DFT results

formula	symmetry	system	theory	result	expt.
CaRu2Ge2	I4/mmm	-	HISS	V/N 18 A^3/atom	-
rhombohedral Sr₃DyRhO₆	R-3c, #167	-	r2SCAN	clamped-ion dielectric permittivity ε(∞) 4.44; ionic contribution to the dielectric constant 8.88; refractive index (RI) 2.11; Δn 0.192; optical reflectivity at photon energies below Eg 0.127; electronic polarizability 19.9 Å³ per formula unit	-
TiWN3	P4/nmm	-	r2SCAN	calculated density 6.18 g/cm³; cohesive energy (E_coh) 6.29 eV per atom; density of states at the Fermi energy 0.19 per eV per atom	-
tetragonal CaMnSn	P4/nmm, #129	(101) surface plane, outermost layer Ca, subsurface Mn	r2SCAN	directionally averaged tensile surface stress 0.0 N/m	-
monoclinic Zr₂CuSi	P2₁/m, #11	-	r2SCAN	Bader partial charge averaged over Zr sites 1.44 e; Bader partial charge averaged over Cu sites -1.38 e; Bader partial charge averaged over Si sites -1.50 e	-
monoclinic Sr₂Bi₂O₂S₃	C2/m, #12	-	r2SCAN	E_f -1.7 eV per atom	-
monoclinic SrZrSi₂O₇	P2₁/c, #14	-	r2SCAN	V/N 13 A^3/atom	volume = 13.28 Å³/atom (295 K, diffraction)
monoclinic MgLa₂ZrO₆	C2/m, #12	-	MACE-MPA-0 (machine-learned potential)	lowest ω_opt(Γ) (< 0 if imaginary) 36.81 cm^-1	-
tetragonal YRhSi₃	I4mm, #107	-	r2SCAN	G-modulus 60.1 GPa; modulus of elasticity in tension 156 GPa; Poisson ratio 0.30; calculated density 5.44 g/cm³; modulus of hydrostatic compression 130 GPa; Ranganathan–Ostoja-Starzewski anisotropy index 0.06	-
trigonal ordered Cd₀.₃₇₅Hg₀.₂₅Zn₀.₃₇₅S	P3m1, #156	-	PBEsol+D3(BJ)	V/N 22 A^3/atom	-
LiAg3I4	I-42m	neutral Li-on-Ag antisite (site 1 of 2), 32-atom cell, from the pure elements	PET-MAD-S 1.6 (machine-learned potential)	E_f -2.2 eV	-
cubic HfZn₃	Pm-3m, #221	-	PBEsol	V/N 16 A^3/atom	-
Ti₃C₂Cl₂/ML GaSe junction	-	-	r²SCAN+rVV10	rigid work of separation 0.225 J/m2; vertical separation dz at the interface 3.46 Å; contact work function 4.53 eV; VL shift on addition of the two-dimensional layer 0.0527 eV	-
trigonal LiMgAlF₆	P321, #150	-	r2SCAN	square root of the c-axis mean-square displacement (MSD) of F at 298 K 0.092 Å; √⟨u_⊥c²⟩ of F at 298 K 0.088 Å	-
monoclinic K₄AmF₁₀	C2/m, #12	-	r2SCAN	V/N 17 A^3/atom	-
Sc2GaAl2N5	R3m	-	PBEsol	second-order elastic constant C13 91.10 GPa; second-order elastic constant C33 519.7 GPa; second-order elastic constant C44 134.6 GPa; Hill-averaged Poisson ratio 0.229; vL (polycrystal) 9.458 km s⁻¹; transverse wave speed cT in a polycrystalline solid 5.610 km s⁻¹	-